{"compound": "orthorhombic HgO", "system": "+2.25% shear deformation between [100] and [001]", "method": "DFT-LDA", "remark": "doubtful: the k-points may have missed a band edge, or a crossing of bands", "calculated band gap [eV]": 1.0, "lab value": "unstrained HgO (Pnma): band gap = 1.9 eV (powder)"}
{"compound": "monoclinic Pd2Pt8Zn", "space_group": "C2/m", "method": "r2SCAN meta-GGA", "mean Bader basin volume (Pd) [Å³]": 13.9, "mean Bader basin volume (Pt) [Å³]": 16.0, "mean Bader basin volume (Zn) [Å³]": 9.6}
{"compound": "orthorhombic MgYPd", "space_group": "Pnma", "method": "HSE06 hybrid DFT", "density of states within about 0.4 eV of the Fermi level [states/eV per atom]": 0.502}
{"compound": "tetragonal Al2WO6", "space_group": "P42/mnm", "method": "r2SCAN+U", "calculated least direct gap [eV]": 2.35, "calculated band gap with spin-orbit coupling [eV]": 2.32}
{"compound": "tetragonal Y2ReO5", "space_group": "I4/m", "method": "r2SCAN meta-GGA", "energy above hull [meV/atom]": 13, "cohesive energy [eV/atom]": 6.82, "density [g/cm³]": 7.04, "formation energy with spin-orbit coupling [eV/atom]": -3.064}
{"compound": "non-crystalline Si0.49Al0.28Ta0.13Sc0.1OxNy (N/(N+O) = 0.06)", "method": "a learned potential", "density [g/cm³]": 3.297, "number density [atoms/nm³]": 71.588, "mean coordination of the cations": 4.379}
{"compound": "ZrRh5", "space_group": "Cmmm", "method": "r2SCAN meta-GGA", "formation energy [eV per atom]": -0.5}
{"compound": "a-Y0.8Al0.2O1.5/GaAs interface", "method": "r2SCAN with hybrid band edges", "remark": "a learned potential made the glass; this method failed its lab check", "electron barrier [eV]": 2.00, "hole barrier [eV]": 2.864}